{"formula": "K2Se5", "sg": "C2/m", "case": "gap: HSE06, wavelength: 589, thickness: 100", "xc": "an independent-particle absorption spectrum (r2SCAN, shifted to HSE06's gap)", "theoretical blueshift of the optical absorption onset from the electronic band gap [eV]": 0.32, "n at 589 nm": 4.12, "birefringence (λ = 589 nm)": 0.951}
{"formula": "Ba2SeO5", "sg": "Pnma", "xc": "an independent-particle absorption spectrum (r2SCAN, shifted to HSE06's gap)", "theoretical blueshift of the optical absorption onset from the electronic band gap [eV]": 0.76, "birefringence (λ = 589 nm)": 0.068, "n at 589 nm": 1.90}
{"formula": "Ba3Sc4O9", "sg": "R-3", "case": "gap: HSE06, wavelength: 589, thickness: 500", "xc": "an independent-particle absorption spectrum (r2SCAN, shifted to HSE06's gap)", "theoretical blueshift of the optical absorption onset from the electronic band gap [eV]": 0.31, "n at 589 nm": 2.04, "birefringence (λ = 589 nm)": 0.062}
{"formula": "ScAlN2", "sg": "Pna2_1", "xc": "an independent-particle absorption spectrum (r2SCAN, shifted to HSE06's gap)", "theoretical blueshift of the optical absorption onset from the electronic band gap [eV]": 0.20, "birefringence (λ = 589 nm)": 0.040, "n at 589 nm": 2.30}
{"formula": "CaY2Ge4O12", "sg": "Cmme", "xc": "an independent-particle absorption spectrum (r2SCAN, shifted to HSE06's gap)", "theoretical blueshift of the optical absorption onset from the electronic band gap [eV]": 0.18, "birefringence (λ = 589 nm)": 0.019, "n at 589 nm": 1.79}
{"formula": "In2O3", "sg": "Pnma", "xc": "an independent-particle absorption spectrum (r2SCAN+rVV10, shifted to HSE06's gap)", "theoretical blueshift of the optical absorption onset from the electronic band gap [eV]": 0.33, "birefringence (λ = 589 nm)": 0.134, "n at 589 nm": 2.43, "experiment": "In2O3 (Ia-3): refractive index 1.9985 (minimum-deviation prism)"}